Simulation summary

Within DFT-r2SCAN, CuBaAs2O7 in P2_1/c, no. 14 is found to have an effective mass of holes in a direction inclined at 23° to [101] of 12 m₀ and a hole effective mass along b of 14 m₀.

AgCu2Ca2 in P4/mbm, no. 127 was studied in DFT-r2SCAN, where its unscreened intraband plasma energy equals 4.80 eV, its smallest eigenvalue of the unscreened plasma frequency tensor equals 4.74 eV, its energy of the lowest plasmon mode equals 9.90 eV, its plasmonic figure of merit −ε′/ε″ at 633 nm equals 1.6, its αs (opaque sample) equals 29 % and its VLT (10 nm film) equals 44 %.

CsBa2Dy2Cd2As2O4F in I4/mmm (temperature: 300) was studied in Boltzmann equation in PET-OMat, on a structure that the potential relaxed and DFT didn't, where its average lattice thermal conductivity at 300 K from the Boltzmann transport equation with a machine-learned potential equals 2.54 W m⁻¹ K⁻¹, its κL along the highest-κL direction (BTE, MLIP, 300 K) equals 3.23 W m⁻¹ K⁻¹, its κL along the lowest-κ direction at 300 K (MLIP, BTE) equals 1.17 W m⁻¹ K⁻¹, its highest-to-lowest directional ratio of lattice thermal conductivity κl at 300 K obtained by solving the BTE with a machine learning potential (MLP) equals 2.77, its average isotopically pure lattice thermal conductivity at 300 K (BTE, machine-learning potential) equals 2.55 W m⁻¹ K⁻¹ and its phonon ⟨Γ/ω⟩ at 300 K (MLIP, BTE) equals 3.10 %.

Within DFT-r2SCAN, Ni8Te in I4/mmm is found to have an E_form of 0.1 eV per atom.

NaCd3 in Fm-3m was studied in r²SCAN+rVV10, where its density ρ equals 6.94 g/cm3, its formation energy with respect to competing phases equals 38 meV/atom, its cohesive energy per atom equals 1.35 eV per atom and its density of states at the Fermi level equals 0.28 per eV per atom.

SnCu2LaN in Cmcm, no. 63 was studied in DFT-r2SCAN, where its ⟨V_Bader⟩(La) equals 20.0 Å³, its ⟨V_Bader⟩(Cu) equals 15.1 Å³, its ⟨V_Bader⟩(Sn) equals 24.9 Å³ and its ⟨V_Bader⟩(N) equals 12.8 Å³.

zinc orthosilicate-II was studied in rigid-ion Morse (force field), where its volume per atom equals 11 Å³/atom. In the lab, Zn2SiO4 (R-3) shows a volume of 12.52 Å³/atom (diffraction).

Within DFT-r2SCAN, Al2ZnIr2NiTi3 in Amm2, no. 38 is found to have an interband ε2 at 0.5 eV of 27, an interband ε2 at 0.75 eV of 23, an interband ε2 at 1 eV of 32, an interband ε2 at 1.25 eV of 39, an interband ε2 at 1.5 eV of 33 and an interband ε2 at 2 eV of 27.

CsRb3Mg2Sn2 in Pm was studied in DFT-r2SCAN, where its average net Bader charge per Cs atom equals 0.64 e, its average net Bader charge per Rb atom equals 0.70 e, its average net Bader charge per Mg atom equals 1.05 e and its average net Bader charge per Sn atom equals -2.43 e.

Ta2Rh2Cu2Ni3Pt3 in R3m (1 + 1 superlattice) was studied in DFT-HSE06, where its volume per atom equals 14 Å³/atom.

a GaAgSc(10-10) slab in P-62m, no. 189 (19.2 Å slab) was studied in r²SCAN+D3(BJ), where its calculated band gap equals 0.0 eV.

a tetragonal BaTe3 (100)/cubic SrF2 (110) junction was studied in r²SCAN+rVV10 with HSE06 band edges, where its valence band offset (film relative to the substrate) equals 2.96 eV and its conduction band offset (film relative to the substrate) equals -4.73 eV.

Within DFT-r2SCAN, Zr2Y2N3 in R-3m, no. 166 (remark: the magnetic order is undecided) is found to have a largest local moment of 0.04 μ_B, a μ0M of 0.03 T and an absolute spin polarisation at the Fermi level of 32 %.

Within r²SCAN+rVV10, BaAgAuGeS4 in C2 is found to have a C44 of 13.6 GPa, a C55 of 17.1 GPa, a C66 of 14.0 GPa, a C15 of -17.9 GPa, a C25 of -0.9 GPa and a C35 of -12.4 GPa.

a perovskite GdScO3 (100)/tetragonal BaTiO3 (110) junction, coincidence cell 2 was studied in r²SCAN+rVV10 with HSE06 band edges (remark: 4f levels left out), where its valence band offset (film relative to the substrate) equals -0.199 eV and its conduction band offset (film relative to the substrate) equals 2.80 eV.

Within r²SCAN shifted to the HSE06 gap, ZrSr6O8 in Fm-3m, no. 225 is found to have an energy at which direct absorption first reaches 10 per micrometre of 5.57 eV, a direct absorption coefficient at 589 nm of 0.00 per μm and an ideal solar conversion efficiency of a 0.5 micron thick PV cell without phonon-assisted absorption of 0.0 %.